Simulation summary

MgTa$_{2}$O$_{6}$ (100) with a RuO$_{2}$ (100) overlayer / r²SCAN+rVV10 / shortest nearest-neighbour distance across the interface 1.90 angstrom / interface dipole barrier -0.806 eV
monoclinic MgAl$_{6}$O$_{10}$ (space group Cm) / DFT-r2SCAN / electron band mass 0.58 m₀
tetragonal Zn$_{3}$P$_{2}$S$_{8}$ (space group P-4n2) / r²SCAN with HSE06 band edges / Fermi-level limit for hole doping measured upward from the top of the valence band 0.61 eV / n-type Fermi-level limit below the conduction band edge 1.64 eV
tetragonal Co$_{2}$RuIr (space group I-4m2) / DFT-r2SCAN / magnetization 0.96 T / spin polarisation P(E$_{F}$) -18 %
tetragonal Y$_{2}$MgBi (space group P4/mmm) / r²SCAN+rVV10 / largest local spin moment inside an integration sphere 0.28 Bohr magnetons
Cs2Ba2AsSb (space group P4mm) / r²SCAN+D4 / average volume per atom 48.9 A^3/atom
CaZnO2 (space group Pna21), (010) surface, ending in O over CaZn, O, O and CaZnO, from the bulk band edges / DFT-HSE06 / surface ionization potential (IP) 5.67 eV
Pd3Au2B (space group Immm) / DFT-r2SCAN / average volume per atom 14.8 A^3/atom
monoclinic KNaAgF$_{6}$ (space group C2) / DFT-r2SCAN / hull distance 25 meV per atom / atomisation energy per atom 3.07 eV atom⁻¹ / D$_{calc}$ 3.04 g/cm^3
triclinic MgTi$_{3}$V$_{5}$O$_{16}$ (space group P1) / r²SCAN+U shifted to the HSE06 gap / n(589 nm) at 36° from the b axis 1.56 / n at 589 nm along the indicatrix axis 37° from the crystallographic c axis 1.93 / 589 nm refractive index along an indicatrix axis inclined at 40° to a 1.94
ZrTi2Cu (space group Immm) / DFT-r2SCAN / occupation n_4d per Zr atom 3.3 / mean energy of the filled zirconium 4d states measured from the Fermi level -1.73 eV / occupation n_3d per Ti atom 2.9 / mean energy of the filled titanium 3d states measured from the Fermi level -1.20 eV / occupation n_3d per Cu atom 9.6 / mean energy of the filled copper 3d states measured from the Fermi level -3.51 eV
monoclinic TlFe$_{2}$S$_{3}$ (space group P2$_{1}$/m) / DFT-r2SCAN / bulk modulus B$_{0}$ 17 GPa
Ti9Cd3CN2 (space group P-3m1) / DFT-r2SCAN / density of states N(E) averaged over approximately E$_{F}$ ± 0.4 eV 0.713 states/eV per atom
CaLaCuZn (space group F-43m) / DFT-r2SCAN / wavelength of the dip in reflectivity 590 nm / reflectance at the local minimum of the reflection spectrum 49 %
CsAc2F7 (space group Cmmm) / DFT-r2SCAN / electric field gradient V$_{zz}$ at Cs 6.54 ×10²¹ V/m² / asymmetry parameter of the electric field gradient at Cs 0.85 / unsigned quadrupole coupling constant (QCC) of Cs 0.543 MHz / highest nuclear quadrupole resonance frequency of cesium 0.107 MHz / electric field gradient V$_{zz}$ at Ac 17.0 ×10²¹ V/m² / asymmetry parameter of the electric field gradient at Ac 0.26
tetragonal Y$_{2}$BC$_{2}$ (space group I4/mmm) / DFT-PBEsol / average volume per atom 14.0 A^3/atom
trigonal Bi$_{4}$InSe$_{7}$ (space group P-3m1) / r²SCAN+rVV10 / elastic constant C$_{11}$ 58.0 GPa / elastic constant C$_{12}$ 19.6 GPa / elastic constant C$_{13}$ 26.6 GPa / elastic constant C$_{33}$ 37.4 GPa / elastic constant C$_{44}$ 19.1 GPa / elastic constant C$_{14}$ 11.5 GPa
monoclinic Mg$_{3}$Zn$_{8}$Ga (space group Cm), neutral Mg vacancy (next to 1 Ga, 3 Mg and 12 Zn), calculated in a cell of 36 atoms / DFT-PBEsol / density of states N(E) averaged over approximately E$_{F}$ ± 0.4 eV 0.301 states/eV per atom
Hf3N2 (space group R-3m), on the lattice of Ti3N2 / DFT-r2SCAN / phonon contribution to the basal-plane electrical resistivity at 300 K 47.71 μΩ cm / ρ$_{ph}$(300 K) along c 23.95 μΩ cm / electron-phonon mass enhancement parameter λ 0.595 / electron mean free path λ (300 K) 6.640 nm
monoclinic YScC (space group P2/m) / MS-B86bl / density of states N(E) averaged over approximately E$_{F}$ ± 0.4 eV 0.692 states/eV per atom / mixing enthalpy with respect to R-3m Y$_{2}$C and R-3m Sc$_{2}$C 21.18 meV per atom
Nb2MnFe (space group Fm-3m) / DFT-r2SCAN / bulk modulus B$_{0}$ 209 GPa
monoclinic Li$_{4}$NiPdO$_{6}$ (space group C2) / r²SCAN+U / electron band mass 1.80 m₀
tetragonal Rb$_{2}$SeBr$_{4}$ (space group I4/mmm), ε$_{biax}$ = +1% in the (110) plane / SG4 / strain energy 0.289 meV per atom / mean in-plane stress σ$_{∥}$ (positive = tensile) 0.153 GPa
VO2 (space group Pmma) / DFT-HSE06 / average volume per atom 9.7 A^3/atom; vs measured: VO2 (P21/c): volume 9.84 Å³/atom (diffraction)
monoclinic EuCO$_{2}$Cl (space group C2/m) / DFT-r2SCAN / width of the fully spin-polarized energy window below the VBM 3.37 eV / energy of the other spin channel's band edge above the conduction band minimum 0.10 eV
tetragonal Sc$_{3}$Rh$_{2}$Zn (space group P4/mmm) / DFT-PBEsol / lowest zone-centre optic mode frequency (negative when imaginary) 94.29 cm-1
TiVCr2N4 (space group Pmmm), at 6 GPa / DFT-PBEsol / calculated VBM–CBM gap 0.00 eV
PbSe (100) with an YB$_{2}$ (10-11) overlayer / r²SCAN+rVV10 / shortest nearest-neighbour distance across the interface 2.08 angstrom / interface dipole barrier -0.620 eV
tetragonal Rh$_{3}$P$_{2}$ (space group P-4m2) / r²SCAN+rVV10, from the optical spectrum / plasma frequency of the Drude term 3.70 eV
double perovskite barium dysprosium niobate, valence-band holes / DFT-HSE06 / peak τ-scaled power factor σS²/τ at 300 K 35 ×10¹⁰ W/(m K² s) / peak τ-scaled power factor σS²/τ at 600 K 63 ×10¹⁰ W/(m K² s) / peak τ-scaled power factor σS²/τ at 900 K 79 ×10¹⁰ W/(m K² s)
monoclinic C$_{5}$H$_{8}$N$_{10}$ (space group P2$_{1}$) / DFT-HSE06 / calculated VBM–CBM gap 4.63 eV
Al6PSb5 (space group Pmmm), at 1.5 GPa / LAK / density of states N(E) averaged over approximately E$_{F}$ ± 0.4 eV 0.428 states/eV per atom